Calculated properties

| Compound | Space group | Theory | Bulk modulus [GPa] | measured |
|---|---|---|---|---|
| CuNi5 | #123 | DFT (r2SCAN) | 209 | - |
| Fe6MoTi2 | #141 | DFT (r2SCAN) | 163 | - |
| NbAg2LiSe3S | #8 | PET-OMat-S (machine-learned potential) | 17 | - |
| YHfNi | P4/nmm | DFT (r2SCAN) | 91 | - |
| PbAs2O6 | #162 | r²SCAN+rVV10 | 134 | - |
| PtRh3Ca2 | #166 | DFT (r2SCAN) | 141 | - |
| Li2RbCs3P2 | #6 | PET-MAD-S 1.6 (machine-learned potential) | 17 | - |
| Cu3Ba2NaO6 | #69 | DFT (r2SCAN) | 81 | - |
| L12 Ir3Hf | - | DFT (r2SCAN) | 301 | bulk modulus = 297.9 GPa (sound velocity) |
| Ag5Y | P4/mmm | hybrid DFT (HSE06) | 77 | - |
| HfS2 | #227 | MACE-MPA-0 (machine-learned potential) | 47 | HfS2 (P-3m1): bulk modulus = 31.9 GPa |
| ZrMgBa2S5 | #36 | r²SCAN+rVV10 | 48 | - |
| Al2Fe2YLaSr2O11 | #123 | r²SCAN+U | 165 | - |
| Ga3InCa4 | #25 | DFT (r2SCAN) | 38 | - |
| Rh4CrTi5 | #123 | MACE-MPA-0 (machine-learned potential) | 179 | - |
| Ni3Ti2Sc | #123 | DFT (r2SCAN) | 145 | - |
| BiNb5 | #131 | DFT (r2SCAN) | 166 | - |
| FeTb7I12 | #148 | r²SCAN+rVV10 | 22 | - |
| Ga2Cd2O5 | #160 | MACE-MPA-0 (machine-learned potential) | 128 | - |
| Hf2AuAl3 | R-3m | DFT (r2SCAN) | 142 | - |
| AgRuLa4 | #216 | DFT (r2SCAN) | 49 | - |
| AuNi2Sc | #123 | DFT (r2SCAN) | 161 | - |
| Pt5Ni | #12 | DFT (r2SCAN) | 247 | - |
| CuO | #15 | r²SCAN+U | 115 | - |